Simulation summary

crystal	space group	case	theory	remark	result	measured
CaCeCuSe3	Cmcm	-	r2SCAN+rVV10	-	CBM effective mass 1.00 m_0	-
trigonal Be3GaAlSi6O18	#163	-	r2SCAN	-	mass density 2.81 g/cc; energy relative to competing phases 2 meV/atom; cohesive energy (E_coh) 6.31 eV atom⁻¹	-
trigonal CuBe2AlO4	#164	-	r2SCAN	-	formation energy from the elements -2.63 eV atom⁻¹	-
triclinic Cm2SiO4(CO3)	#2	-	r2SCAN	-	electron occupation of the 2p subshell per carbon atom 1.4; occupied C 2p band centre relative to the VBM -6.51 eV; electron occupation of the 2p subshell per oxygen atom 4.9; occupied O 2p band centre relative to the VBM -3.05 eV	-
Na4Br3I	I-42m	-	r2SCAN	-	highest Gamma-point phonon wavenumber of the calculated cell 181.8 cm⁻¹	-
Zr2NbSi2	P4/mbm	(101) surface, 11.4 Å film	PET-OMAD-S (machine-learned potential)	-	surface energy per unit area 2.46 J/m2	-
CoSbP	P21/c	holes	HSE06 + spin-orbit coupling	-	absolute Seebeck coefficient S(T = 900 K) at doping level N = 1e+18 cm⁻³ 102 uV/K; absolute Seebeck coefficient S(T = 900 K) at doping level N = 1e+19 cm⁻³ 152 uV/K; absolute Seebeck coefficient S(T = 900 K) at doping level N = 1e+20 cm⁻³ 209 uV/K; absolute Seebeck coefficient S(T = 900 K) at doping level N = 1e+21 cm⁻³ 101 uV/K	-
sapphire (alumina)	-	Ga on the Al site, under the most favorable growth conditions for the defect	r2SCAN with HSE06 band edges	-	energy of formation for net charge 0 with the electron chemical potential at the VBM 0.28 eV; energy of formation for net charge -1 with the electron chemical potential at the VBM 8.13 eV; energy of formation for net charge -2 with the electron chemical potential at the VBM 15.48 eV	-
tetragonal BeZnSn2As4	#121	-	r2SCAN	-	calculated smallest direct gap including spin–orbit coupling (SOC) 0.50 eV	-
rhombohedral NiSnF6·6H2O	#148	-	r2SCAN+U+rVV10	-	saturation magnetic polarisation Js 0.089 T	-
perovskite YTiO3	#62	-	r2SCAN+U	-	specific heat c at T = 300 K 0.544 J g⁻¹ K⁻¹	-
CsCl-type TiAu	-	-	LDA	doubtful	average volume per atom 16.3 A^3/atom	volume 17.23 Å³/atom (diffraction)
rhombohedral PtGaAl	#166	-	r2SCAN	-	calculated band-gap energy 0.00 eV	-
Cd2SeS	I-42d	-	r2SCAN	-	formation energy from the elements -0.79 eV atom⁻¹	-
cubic W3Mo	#225	(110) facet, outermost layer W3Mo, subsurface W3Mo	r2SCAN	-	electron work function 4.79 eV	-
cubic Sc3TiN4	#221	-	r2SCAN	-	formation energy from the elements -2.11 eV atom⁻¹	-
monoclinic Sc6GaSe3S2	#12	-	r2SCAN	-	electron occupation of the 4p subshell per selenium atom 4.8; barycentre of the filled part of the Se 4p band referenced to the Fermi energy -4.80 eV; electron occupation of the 3p subshell per sulfur atom 4.8; barycentre of the filled part of the S 3p band referenced to the Fermi energy -5.58 eV	-
full-Heusler Ni2TiIn	-	r²SCAN-relaxed geometry	RPA	from hcp Ti and fcc In	formation energy from the elements -0.36 eV atom⁻¹	formation enthalpy -114 kJ/mol (298 K, direct reaction calorimetry)
TaMo	Pm-3m	(211) surface	r2SCAN	-	electron work function 3.97 eV	-
monoclinic Ag2CdSnSe3S	#8	-	HSE06 + spin-orbit coupling	-	σ/τ in the direction of maximum conductivity at zero doping and T = 600 K 0.0016 ×10¹⁸ per Ω m s; σ/τ in the direction of maximum conductivity at zero doping and T = 900 K 0.041 ×10¹⁸ per Ω m s; second-highest principal conductivity over scattering time at 600 K without doping 0.0012 ×10¹⁸ per Ω m s; second-highest principal conductivity over scattering time at 900 K without doping 0.035 ×10¹⁸ per Ω m s; undoped σ/τ along the least conducting axis at 600 K 0.0012 ×10¹⁸ per Ω m s; undoped σ/τ along the least conducting axis at 900 K 0.034 ×10¹⁸ per Ω m s	-
Cu(111)–Si2N2O(010) interface	-	-	r2SCAN+rVV10	-	interfacial spacing d 1.77 Å	-
LaAuS2	Pnnm	-	HSE06	-	calculated band-gap energy 2.43 eV	-
Zr4AuInC2	P-6m2	-	r2SCAN	-	average Bader volume of Zr 14.0 Å3; average Bader volume of Au 26.7 Å3; average Bader volume of In 29.1 Å3; average Bader volume of C 14.9 Å3	-
zinc selenide (ZnSe)	-	Ru(i) migration, zinc-blende, doubly positive	RPA+ on r2SCAN's orbitals	The program warned of excitonic_instability at the lowest form or on the highest hop, so an electronic state may not be the lowest; At the highest saddle the closed shell isn't the lowest electronic state; If the spin changes on the way, to 2 unpaired electrons, the barrier in r2SCAN in the smaller cell could be as low as 1.50 eV; If the spin changes on the way, to 4 unpaired electrons, the barrier in r2SCAN could be as low as 1.34 eV; r2SCAN's gap at that k-point is only 0.46 eV in one structure, and the RPA is unsure at small gaps; this method missed its lab check	migration barrier in all three dimensions 2.45 eV	-